{"compound": "Fe1 Se4 V1", "space_group": "Cm", "method": "r2SCAN+rVV10", "net magnetic moment μ [μB per atom]": 0.14}
{"compound": "Ba1 Tc3 Ti2", "space_group": "P4/nmm", "method": "DFT (r2SCAN)", "volumetric mass density [g/cm^3]": 6.49, "atomization energy per atom [eV atom⁻¹]": 4.94, "density of states at the Fermi level [per eV per atom]": 1.219}
{"compound": "Al1 Ga1 Mg1 Se4", "space_group": "P222", "system": "1/1 SL", "method": "PET-OMAD-S (machine-learned potential)", "K0 [GPa]": 40}
{"compound": "Cl4 Li2 Mn1", "space_group": "Imma", "method": "r2SCAN+U", "valence-band separation Ev1 − Ev2 within the VBM spin channel [eV]": 0.00}
{"compound": "F6 Fe1 Sc1", "space_group": "R-3", "method": "DFT-PBEsol", "net magnetic moment μ [μB per atom]": 0.62}
{"compound": "SrZnF4", "space_group": "I41/a", "observed": "volume = 14.42 Å³/atom (diffraction)", "method": "DFT (r2SCAN)", "cell volume per atom [Å3/atom]": 14.4}
{"compound": "Cl6 In1 Rb1 Th1", "space_group": "P-31c", "method": "r2SCAN+rVV10", "modulus of the indium nuclear quadrupole coupling e²Qq/h [MHz]": 52.6, "maximum indium nuclear quadrupole resonance (NQR) frequency [MHz]": 8.76, "EFG Vzz (Th) [×10²¹ V/m²]": 9.73, "quadrupole asymmetry parameter for thorium": 0.00, "modulus of the thorium nuclear quadrupole coupling e²Qq/h [MHz]": 732, "maximum thorium nuclear quadrupole resonance (NQR) frequency [MHz]": 220}
{"compound": "non-crystalline Al2O3-SiO2-Ta2O5 (38.5 mol% Al2O3 and 9.6 mol% Ta2O5, balance SiO2)", "method": "r2SCAN+rVV10", "remark": "a learned potential made the glass", "harmonic lattice specific heat CV at 500 K [J g⁻¹ K⁻¹]": 0.751, "harmonic lattice specific heat CV at 600 K [J g⁻¹ K⁻¹]": 0.793}
{"compound": "Ag2 Ge1 S3", "space_group": "Cmc2_1", "method": "DFT (r2SCAN)", "mh* (harmonic average over directions) [mₑ]": 0.968}
{"compound": "TaTiPt10", "space_group": "C2/m", "method": "DFT-PBEsol", "cell volume per atom [Å3/atom]": 15.1}
{"compound": "Co2 Ge2 Hf1", "space_group": "I4/mmm", "method": "PBEsol+DMFT", "largest lasting magnetic moment of any d shell in the paramagnetic regime [μ_B]": 0.184, "maximum instantaneous local moment of a d shell [μ_B]": 1.383, "ratio of the quasiparticle effective mass to the band mass": 1.326}
{"compound": "Bi2 O5 S1", "space_group": "P1", "method": "DFT (r2SCAN)", "elastic tensor component C11 [GPa]": 108, "elastic tensor component C12 [GPa]": 26.6, "elastic tensor component C13 [GPa]": 26.7, "elastic tensor component C22 [GPa]": 83.7, "elastic tensor component C23 [GPa]": 38.0, "elastic tensor component C33 [GPa]": 87.5}